DFT results

With r²SCAN+rVV10 shifted to the HSE06 gap, we obtain for orthorhombic Rb4Ag2SbAs (space group Amm2) a refractive index along the a axis at 589 nm of 3.32, a refractive index along the b axis at 589 nm of 2.70 and a nc(589 nm) of 3.38.

Calculations on a free-standing 2D crystal of HfSeTe with HSE12s (remark: doubtful) yield a valence band maximum below the vacuum level of 5.24 eV.

Calculations on Ruddlesden–Popper Sr3Ti2O7 (space group I4/mmm) (on the r2SCAN structure) with PBEsol with ACBN0's U's yield a theoretical electronic band gap of 3.15 eV. As measured, it has a band gap of 3.14 eV (powder, UV-visible diffuse reflectance).

Calculations on F incorporated on the Te sublattice in orthorhombic mercury zinc telluride HgZn3Te4 (space group Pmn2_1) (at (0, 0.82, 0.86) on Wyckoff site 2a, growth optimized to form this defect) with r²SCAN+rVV10 with HSE06 band edges (remark: further charges may be stable) yield an E_form at the VBM (q = +1) of 1.00 eV and an E_form at the VBM (q = -1) of 2.24 eV.

Calculations on tetragonal strontium platinum tin germanide Sr2Pt3Sn4Ge (space group P-4m2) with r2SCAN yield a resistivity–mean free path product along the worst axis of 49.2 ×10⁻¹⁶ Ω m².

With r²SCAN+rVV10, we obtain for a tetragonal LuGa3(NO2)4(NO3)16(001) slab (space group I-4) an E_surf of 0.22 J/m².

With r2SCAN, we obtain for orthorhombic lanthanum zinc oxide La3ZnO6 (space group Cmc2_1) a theoretical electronic band gap of 0.00 eV.

Calculations on Ba2SnS4 (space group Ama2) with r²SCAN+SOC yield an E_f of -1.70 eV/atom.

With HSE06, we obtain for alpha-HgS (space group P3121) (wavelength: 193) a real part of the complex refractive index at 193 nm from HSE06 bands of 2.09 and a HSE06 birefringence at 193 nm of 0.157.

Calculations on orthorhombic Ca2MgPt2 intermetallic (space group Immm) with r2SCAN yield a resistivity–mean free path product along the worst axis of 20.5 ×10⁻¹⁶ Ω m².

Calculations on the I-42m Ag2BaGeS4 (001)/Fm-3m barium selenide (100) interface with r²SCAN+rVV10 with HSE06 band edges yield an Ev(film) - Ev(substrate) of 0.26 eV and an Ec(film) - Ec(substrate) of -0.79 eV.

Calculations on hexagonal La3CuGeSe7 (space group P6_3) with r²SCAN+rVV10 yield a percentage change in lattice constant a for a volume change of 1% of 0.32 and a % change in c per 1% change in cell volume of 0.36.

With LDA, we obtain for orthorhombic AgInBi intermetallic (space group Immm) a density of states within about 0.2 eV of the Fermi energy of 0.427 states/eV per atom.

With r2SCAN, we obtain for tetragonal strontium zinc germanide SrZn2Ge2 (space group P4/nmm) a reflectance at 450 nm of 56 %, a reflectance at 550 nm of 48 %, a reflectance at 633 nm of 44 % and a reflectance at 650 nm of 43 %.

Calculations on Ti3WNi2 (space group P4/mmm) with r2SCAN yield a volume of 14.3 Å3/atom.

With r²SCAN+rVV10, we obtain for monoclinic yttrium indium chloride YInCl6 (space group C2/c) an E_f of -2.05 eV/atom.

With r2SCAN, we obtain for orthorhombic HfZrNi intermetallic (space group Ima2) an absorptive part of the interband relative permittivity at 3 eV of 13 and an absorptive part of the interband relative permittivity at 5 eV of 6.6.

With r2SCAN, we obtain for NaYGe2O6 (space group C2/c) an EFG tensor eigenvalue Vzz for Ge of -8.38 ×10²¹ V/m², an asymmetry parameter η of the Ge EFG tensor of 0.20, a magnitude of the Ge quadrupole coupling constant of 39.7 MHz and a frequency of the uppermost Ge NQR line of 6.60 MHz.

With r2SCAN, we obtain for orthorhombic Ba3TeO4Cl2 (space group Amm2) an energy above the convex hull of 35 meV atom⁻¹, a cohesive energy of 4.76 eV/atom, a density of 4.84 g/cm3 and a ΔHf (incl. SOC) of -2.524 eV/atom.

With r²SCAN+rVV10, we obtain for monoclinic C10H10CoN4O4 (space group P2_1/c) an energy above the convex hull of 186 meV atom⁻¹, a cohesive energy of 5.02 eV/atom and a density of 2.10 g/cm3.

With r2SCAN, we obtain for the (02-21) surface of Ba8La15SbO32 (space group R-3m) an E_surf of 0.91 J/m².

Calculations on ZrPtS4 (space group P2/m) (-1% uniaxial strain along [001]) with r²SCAN+D3(BJ) yield a CBM effective mass of 0.45 m₀.

With Meep, on r²SCAN, we obtain for monoclinic barium zinc germanide Ba2Zn2Ge3 (space group C2/m) a 193 nm extinction ratio as a wire-grid polarizer of 9.3 dB and a 193 nm transmittance as a wire-grid polarizer of 25 %.

With r²SCAN+rVV10, we obtain for tetragonal V5Cr3 intermetallic (space group P4/mmm) a density of states within about 0.2 eV of the Fermi energy of 1.180 states/eV per atom.

Calculations on tetragonal FePaGe2O8 (space group I-4m2) with r²SCAN+U yield a closest Ge–O contact distance of 1.73 Å, a closest Fe–O contact distance of 2.10 Å and a closest Pa–O contact distance of 2.16 Å.

With r2SCAN, we obtain for the Mössbauer hyperfine parameters of 193Ir in tetragonal yttrium rhodium iridium germanide Y2RhIr4Ge3 (space group P-4m2) an average isomer shift relative to Ir metal of 0.14 mm/s.

Calculations on Fd-3m LaNi2 (110) covered by C2/m CuAl (11-2) with r²SCAN+rVV10 yield a W_sep of 3.04 J/m², a minimum interfacial distance of 2.27 Å and a contact potential difference of 1.61 eV.

Calculations on trigonal mercury zinc sulfide HgZnS2 (space group P3m1) with Stillinger-Weber (force field) yield a bulk modulus K of 87 GPa.

Calculations on tetragonal calcium aluminum ruthenium oxide Ca2AlRuO6 (space group P4/mmm) with r2SCAN yield a theoretical electronic band gap of 1.14 eV.

With HSE06+SOC, we obtain for holes in monoclinic magnesium zinc sulfide Mg2ZnS3 (space group Cc) a thermopower at 600 K for a doping level of 1e+18 cm⁻³ of 743 uV/K, a thermopower at 600 K for a doping level of 1e+19 cm⁻³ of 544 uV/K, a thermopower at 600 K for a doping level of 1e+20 cm⁻³ of 348 uV/K and a thermopower at 600 K for a doping level of 1e+21 cm⁻³ of 164 uV/K.

With r2SCAN, we obtain for tetragonal barium rhodium palladium germanide Ba2RhPdGe (space group P4/nmm) a germanium 4s occupation number per atom of 1.6, a germanium 4s band centre (filled states only, Fermi level at zero) of -8.92 eV, a germanium 4p occupation number per atom of 3.1 and a germanium 4p band centre (filled states only, Fermi level at zero) of -3.00 eV.

Calculations on MgTi2CoIr2Ga2 (space group P-4m2) with r2SCAN yield an EFG tensor eigenvalue Vzz for Ga of 0.22 ×10²¹ V/m², a magnitude of the Ga quadrupole coupling constant of 0.914 MHz and a frequency of the uppermost Ga NQR line of 0.473 MHz.